Compound; Space group; System; Method; Energy above the Pourbaix hull at pH = 13 and E = 1.6 V [eV atom⁻¹]; Mole fraction of constituent elements other than O and H leached or evolved as gas at 1.6 V, pH 13 [%]; Volume of O-bearing solid corrosion products normalized to the volume of material consumed (pH 13, 1.6 V)
Cu2CoO4; Fd-3m; pH: 13; a Pourbaix diagram (r²SCAN+U, with tabulated energies of ions and oxides); 0.00; 0.0; 0.0